At the r2SCAN meta-GGA level, LiTaIr₂ [Fm3̄m] shows a ρ of 16.62 g cm⁻³, an energy relative to the most stable decomposition products of -134 meV per atom, a cohesion energy of 6.62 eV per atom and a total density of states (TDOS) at EF of 0.05 per eV per atom. At the rev-vdW-DF2 level, B11 TiCu shows a density of states within about 0.2 eV of the Fermi energy of 0.613 states/eV per atom and a ⟨vF⟩ of 3.865 10⁵ m/s. According to HSE06 hybrid DFT, Ba3AsN [Pnma] has a computed smallest direct gap of 1.10 eV. At the r²SCAN+rVV10 level, Cs₃AuPb₄ [P4̄m2] shows a volume of 45 Å^3/atom. At the vdW-DF-cx level, AgAuBr2 [C2/m] shows a computed smallest direct gap of 2.11 eV. According to r2SCAN meta-GGA, TiCoRhSn [F4̄3m] has a largest local moment of 1.65 Bohr magnetons, a Js of 0.39 T, an absolute spin polarisation at the Fermi level of 100 % and a magnetic energy difference ΔE = E_other − EFM (lowest-energy other order) of 25.4 meV per magnetic atom. At the r2SCAN meta-GGA level, ZrRu3B [Pm-3m] shows an attenuation length at a wavelength of 30.4 nm from time-dependent DFT of 15.8 nm, an attenuation length at a wavelength of 58.4 nm from time-dependent DFT of 6.2 nm, a R(30.4 nm) from TDDFT of 1.74 % and a R(58.4 nm) from TDDFT of 26.5 %. According to DFT-LDA, Mg6Se5Te [R3] has a volume of 26 Å^3/atom. According to DFT-LDA, rock-salt potassium fluoride has a Poisson's ratio (Voigt–Reuss–Hill average) of 0.294, a polycrystalline longitudinal elastic wave velocity vl of 5.097 km/s, a polycrystalline shear wave velocity of 2.754 km/s and a Debye temperature from elastic constants of 353.9 K. Experiment gives KF (Fm-3m) a Poisson's ratio of 0.274 (298 K), a longitudinal speed of sound of 4.64 km/s (298 K), a transverse speed of sound of 2.548 km/s (NaCl structure, polycrystal, derived from elastic constants and density, VRH average) and a Debye temperature of 335.9 K (from elastic constants, ultrasonic elastic constants at low temperature). At the r2SCAN meta-GGA level, Ti₃VFe₅Al [R3̄m] shows a ρ of 6.84 g cm⁻³, an energy relative to the most stable decomposition products of 21 meV per atom, a cohesion energy of 4.80 eV per atom and a total density of states (TDOS) at EF of 0.10 per eV per atom. According to DFT (PBE), GdMgZn [P6̄2m] has a net magnetization of 2.5 μ_B/atom. According to DFT (PBE), ZrOsSi [Ima2] has a ρ of 10.67 g cm⁻³, an energy relative to the most stable decomposition products of -193 meV per atom, a cohesion energy of 7.24 eV per atom and a total density of states (TDOS) at EF of 0.37 per eV per atom. According to PBEsol on HSE06 bands + SOC, w-boron nitride [P6₃mc] (pressure: 5 GPa) has an orientation-averaged electron mobility at room temperature of 2824 cm²/(V s), an electron mobility in the ab plane at room temperature of 2566 cm²/(V s), a mobility of electrons parallel to the c axis at room temperature of 3340 cm²/(V s), an orientation-averaged mobility of holes at room temperature of 528.6 cm²/(V s), a μh,ab (300 K) of 591.9 cm²/(V s) and a c-axis μp at room temperature of 402.0 cm²/(V s). As measured, BN (cubic, F-43m) has a hole mobility of 500 cm²/(V s) (300 K, p-type, acceptor concentration 5e18 cm-3) and a hole mobility of 500 cm²/(V s) (5e+18 carriers per cm³, Hall mobility, p-type). As measured, BN (cubic, F-43m) at ambient pressure has an electron mobility of 200 cm²/(V s) (300 K). As measured, BN (zincblende, F-43m) has an electron mobility of 200 cm²/(V s) (n-type, highest achieved, donor density 6e16 cm-3). According to PET-MAD-S 1.6 (machine-learned potential), hexagonal tantalum diboride has an elastic stiffness constant C44 of 252.2 GPa, a Poisson's ratio (Voigt–Reuss–Hill average) of 0.184, a polycrystalline longitudinal elastic wave velocity vl of 6.487 km/s, a polycrystalline shear wave velocity of 4.036 km/s and a Debye temperature from elastic constants of 633.8 K. When it is measured, the Debye temperature is 545 K. According to DFT (PBEsol), rock-salt scandium monoantimonide [Fm3̄m] (-0.5% (110) biaxial strain) (remark: without LO-TO splitting) has an ω_max(Γ) of 228 cm^-1. According to DFT-LDA, SnPbCr₂O₈ [Immm] (remark: doubtful: it includes the strain energy of another functional's geometry) has an enthalpy of formation of -1.8 eV per atom.